When AgCdITe (R3m) is calculated with r2SCAN+rVV10, the calculated band gap is 1.40 eV.

When F4Mn (P-1) is calculated with r2SCAN+U, the volume is 11.7 Å³/atom.

When C14 VBe2 (P63/mmc) is calculated with r2SCAN meta-GGA, the shear modulus is 135.2 GPa and the Young's modulus is 314 GPa.

When half-Heusler AuMgSn is calculated with TPSS, the volume is 22.6 Å³/atom. In the lab, it shows a volume of 21.95 Å³/atom (diffraction).

We ran DFT (PBEsol) on Ag3Rh (P-6m2) and found that its lowest optical phonon at the zone centre (negative if imaginary) is 52.47 cm⁻¹.

When BrI2Rh (C2/m) is calculated with r2SCAN+rVV10, the density is 5.92 g/cm³, the energy above competing phases is 4 meV/atom and the cohesive energy is 2.97 eV/atom.

We ran r2SCAN meta-GGA on UPtAs (Cc) and found that its largest atomic moment is 2.48 μB, its magnetisation is 0.51 T, its size of the spin polarisation at Fermi level is 64 % and its lead of parallel spins over the best other order is 4.4 meV per magnetic atom.

When a sheet of HfZr2S6 (C2/m) (1 layer) is calculated with PBE+D3(BJ), the cleavage energy is 0.40 J/m2.

When the (11-20) facet of ordered HgSe0.5Te0.5 (R3m) (6.9 Å film) is calculated with PET-MAD-S 1.6+D3(BJ) (machine-learned potential), the surface energy is 0.32 J/m2.

We ran rev-vdW-DF2 on a sheet of Ti2Te2P (R-3m) (2 layers) and found that its cleavage energy is 0.39 J/m2.

We ran r2SCAN meta-GGA on GePtU (R3m) and found that its density is 12.42 g/cm³, its cohesive energy is 5.69 eV/atom and its states at Fermi level is 0.774 per eV per atom.

When CaAl2P2 (R-3m) is calculated with r2SCAN+rVV10, the hole mass in the heaviest direction is 0.64 mₑ, the holes' distance to the next band at their edge is 1.63 eV, the electrons' least distance to the next band, among the states near their edge is 0.38 eV, the holes' least distance to the next band, among the states near their edge is 1.53 eV, the mean mass of the heavier carrier is 0.38 mₑ and the contrast between the electrons' and the holes' directions is 53.1.

When InHfS2 (R-3m) is calculated with DFT (PBEsol), the energy of formation is -1.14 eV/atom.

When corundum-type Mg4Ta2O9 (P-3c1) is calculated with r2SCAN meta-GGA, the density is 6.20 g/cm³ and the cohesive energy is 6.32 eV/atom.

When GeLiLuO4 (I212121) is calculated with a learned potential, which relaxed it where DFT didn't, the volume, as a learned potential alone relaxes it is 11.13 Å³ per atom, the formation energy, as a learned potential alone relaxes it is -2.802 eV per atom and the energy above rivals, as a learned potential alone relaxes it is 73 meV per atom.

We ran VASP (PBEsol) on MoSe2 doped to 10^19.3 cm⁻³ with niobium and grown at 800 °C with the anion chemical potential a fraction 0.3 of the way from the anion-poor to the anion-rich limit (remark: an upper limit) and found that its log10 of the compensating charge per cm³ is 12.